{"compound": "ZnCr2O9P2", "space_group": "No. 62", "method": "HSE06", "sizes of the largest moments within atomic spheres (Cr) [μB]": 2.47}
{"compound": "Fe2CdTlBr8", "space_group": "No. 1", "method": "HSE06", "sizes of the largest moments within atomic spheres (Fe) [μB]": 3.91, "sizes of the largest moments within atomic spheres (Br) [μB]": 0.16}
{"compound": "VCs3Cl6", "space_group": "No. 14", "method": "HSE06", "sizes of the largest moments within atomic spheres (V) [μB]": 1.76}
{"compound": "Co2MnP2O8", "space_group": "No. 14", "method": "HSE06", "sizes of the largest moments within atomic spheres (Mn) [μB]": 4.25, "sizes of the largest moments within atomic spheres (Co) [μB]": 2.57}
{"compound": "V2Ba2F11", "space_group": "No. 145", "method": "HSE06", "sizes of the largest moments within atomic spheres (V) [μB]": 1.47}
{"compound": "Mo2Ca3Si3O12", "space_group": "No. 230", "method": "HSE06", "sizes of the largest moments within atomic spheres (Mo) [μB]": 1.75}
{"compound": "MoVSr2O6", "space_group": "No. 42", "method": "HSE06", "sizes of the largest moments within atomic spheres (V) [μB]": 1.41, "sizes of the largest moments within atomic spheres (Mo) [μB]": 0.86}
{"compound": "VRb2Cl4F2", "space_group": "No. 12", "method": "HSE06", "sizes of the largest moments within atomic spheres (V) [μB]": 0.75}
{"compound": "andremeyerite Fe2BaSi2O7", "method": "HSE06", "sizes of the largest moments within atomic spheres (Fe) [μB]": 3.38}
{"compound": "OsK4O5", "space_group": "No. 5", "method": "HSE06", "sizes of the largest moments within atomic spheres (Os) [μB]": 0.78, "sizes of the largest moments within atomic spheres (O) [μB]": 0.18}
{"compound": "CuBiCsF6", "space_group": "No. 1", "method": "HSE06", "sizes of the largest moments within atomic spheres (Cu) [μB]": 0.81}
{"compound": "HfMn2F8", "space_group": "No. 12", "method": "HSE06", "sizes of the largest moments within atomic spheres (Mn) [μB]": 4.26}
{"compound": "Fe3NbV2P6O24", "space_group": "No. 146", "method": "HSE06", "sizes of the largest moments within atomic spheres (Fe) [μB]": 4.05, "sizes of the largest moments within atomic spheres (V) [μB]": 2.27}
{"compound": "Li2NaSiF8", "space_group": "No. 10", "method": "HSE06", "sizes of the largest moments within atomic spheres (F) [μB]": 0.48}
{"compound": "CoTi2O10P2", "space_group": "No. 14", "method": "HSE06", "sizes of the largest moments within atomic spheres (Co) [μB]": 2.64}
{"compound": "NiTaCs2S4", "space_group": "No. 70", "method": "HSE06", "sizes of the largest moments within atomic spheres (Ni) [μB]": 0.90}
{"compound": "PdPt2AuO6", "space_group": "Cmmm", "method": "HSE06", "sizes of the largest moments within atomic spheres (Au) [μB]": 0.53, "sizes of the largest moments within atomic spheres (O) [μB]": 0.19}
{"compound": "Ca3VI8", "space_group": "R-3m", "method": "HSE06", "sizes of the largest moments within atomic spheres (V) [μB]": 2.73}
{"compound": "VTaScO6", "space_group": "No. 102", "method": "HSE06", "sizes of the largest moments within atomic spheres (V) [μB]": 0.81}
{"compound": "MoLiSiO4", "space_group": "No. 63", "method": "HSE06", "sizes of the largest moments within atomic spheres (Mo) [μB]": 1.69}
{"compound": "IrMgBa3O6", "space_group": "No. 167", "method": "HSE06", "sizes of the largest moments within atomic spheres (Ir) [μB]": 0.51}
{"compound": "CrZnMg6O8", "space_group": "No. 123", "method": "HSE06", "sizes of the largest moments within atomic spheres (Cr) [μB]": 3.19}
{"compound": "CsTlRuO4", "space_group": "I-4", "method": "HSE06", "sizes of the largest moments within atomic spheres (Ru) [μB]": 0.83, "sizes of the largest moments within atomic spheres (O) [μB]": 0.17}
{"compound": "MgAgF4", "space_group": "No. 14", "method": "HSE06", "sizes of the largest moments within atomic spheres (Ag) [μB]": 0.63, "sizes of the largest moments within atomic spheres (F) [μB]": 0.10}
{"compound": "RbLiNbBr6", "space_group": "P-31c", "method": "HSE06", "sizes of the largest moments within atomic spheres (Nb) [μB]": 0.71}
{"compound": "TlCrS2O8", "space_group": "No. 12", "method": "HSE06", "sizes of the largest moments within atomic spheres (Cr) [μB]": 2.45}
{"compound": "CrLi4F6", "space_group": "No. 14", "method": "HSE06", "sizes of the largest moments within atomic spheres (Cr) [μB]": 3.15}
{"compound": "Mo4GaTe4Se4", "space_group": "No. 216", "method": "HSE06", "sizes of the largest moments within atomic spheres (Mo) [μB]": 0.21}
{"compound": "V3Cl8", "space_group": "No. 12", "method": "HSE06", "sizes of the largest moments within atomic spheres (V) [μB]": 2.43}
{"compound": "CsMnI3", "space_group": "P63/mmc", "method": "HSE06", "sizes of the largest moments within atomic spheres (Mn) [μB]": 4.60, "expt.": "ordered moment = 3.7 μB (powder, for Mn, neutron diffraction)"}
{"compound": "PtFeSr2O6", "space_group": "No. 14", "method": "HSE06", "sizes of the largest moments within atomic spheres (Fe) [μB]": 3.98, "sizes of the largest moments within atomic spheres (Pt) [μB]": 0.45, "sizes of the largest moments within atomic spheres (O) [μB]": 0.21}
{"compound": "V4O5F7", "space_group": "P1", "method": "HSE06", "sizes of the largest moments within atomic spheres (V) [μB]": 0.78, "sizes of the largest moments within atomic spheres (O) [μB]": 0.13}